First-principles data

When Ca2Ir2Si (C2/c) is calculated with r²SCAN, the formation energy from the elements is -0.81 eV/atom.

We ran r²SCAN on intermetallic CrRuFeAl (F-43m) and found that its formation energy from the elements is -0.10 eV/atom.

We ran r²SCAN on intermetallic TiTa<sub>14</sub>Nb (Cmmm) and found that its formation energy from the elements is 0.01 eV/atom.

We ran r²SCAN on ScInSe<sub>2</sub> (scandium indium selenide) (R3m) (remark: doubtful: it includes the strain energy of another functional's geometry) and found that its formation energy from the elements is -1.35 eV/atom.

When FeThTe (iron thorium telluride) (F-43m) (non-spin-polarized) is calculated with r²SCAN, the formation energy from the elements is -0.35 eV/atom.

We ran r2SCAN+rVV10 on Ba<sub>2</sub>RhIrSi<sub>2</sub> (barium rhodium iridium silicide) (P-4m2) and found that its formation energy from the elements is -0.83 eV/atom.

When intermetallic Ca<sub>2</sub>Mg<sub>2</sub>Bi<sub>3</sub> (C2/m) is calculated with r2SCAN+rVV10, the formation energy from the elements is -0.74 eV/atom.

We ran r²SCAN on La6Zn23 (Fm-3m) and found that its formation energy from the elements is -0.32 eV/atom.

When intermetallic La<sub>6</sub>CoIr<sub>2</sub>Au (R3) is calculated with r²SCAN, the formation energy from the elements is -0.51 eV/atom.

We ran r²SCAN on Nb15C8As (Cm) and found that its formation energy from the elements is -0.47 eV/atom.

When C6 Mg1 N6 O6 Sr2 (R-3) is calculated with r²SCAN, the formation energy from the elements is -1.34 eV/atom.

We ran optPBE-vdW on Y<sub>4</sub>Sc<sub>2</sub>C<sub>3</sub> (yttrium scandium carbide) (C2/m) and found that its formation energy from the elements is -0.45 eV/atom.

When KTlZnB2O5 (P-1) is calculated with r²SCAN, the formation energy from the elements is -2.08 eV/atom.

When Li<sub>2</sub>HgGa<sub>2</sub>I<sub>6</sub> (lithium mercury gallium iodide) (P-1) is calculated with r2SCAN+rVV10, the formation energy from the elements is -0.75 eV/atom.

We ran MACE-MPA-0 (machine-learned potential) on intermetallic WPt<sub>12</sub>Cu<sub>3</sub> (P4/mmm) and found that its formation energy from the elements is -0.17 eV/atom.

We ran r2SCANh on langasite-type Sr<sub>3</sub>Al<sub>3</sub>TaSi<sub>2</sub>O<sub>14</sub> and found that its formation energy from the elements is -3.34 eV/atom.

As measured, WC (P-6m2) has a formation enthalpy of -40.16 kJ/mol (powder, 298.15 K, combustion calorimetry). We ran MS1 on tungsten carbide (P6<sub>3</sub>/mmc) and found that its formation energy from the elements is 0.17 eV/atom.

We ran r2SCAN+rVV10 on germanium (Cmmm) and found that its formation energy from the elements is 0.09 eV/atom.

We ran r²SCAN on intermetallic La<sub>2</sub>ZrPd<sub>9</sub> (P4/mmm) and found that its formation energy from the elements is -0.82 eV/atom.

Experiment gives HfB (phase not stated) a formation enthalpy of -47 kcal/mol (298 K). We ran r²SCAN on HfB (Cmcm) and found that its formation energy from the elements is -0.78 eV/atom.

We ran r²SCAN on M-fergusonite erbium niobate and found that its formation energy from the elements is -3.50 eV/atom.

When CdMg4S3Te2 (Imm2) is calculated with r²SCAN, the formation energy from the elements is -1.23 eV/atom.

We ran r²SCAN on Ca3 Ge1 O9 Si2 (P-1) and found that its formation energy from the elements is -3.02 eV/atom.

When Pd<sub>6</sub>Ag<sub>2</sub>B (palladium silver boride) (Fm-3m) is calculated with r²SCAN, the formation energy from the elements is -0.20 eV/atom.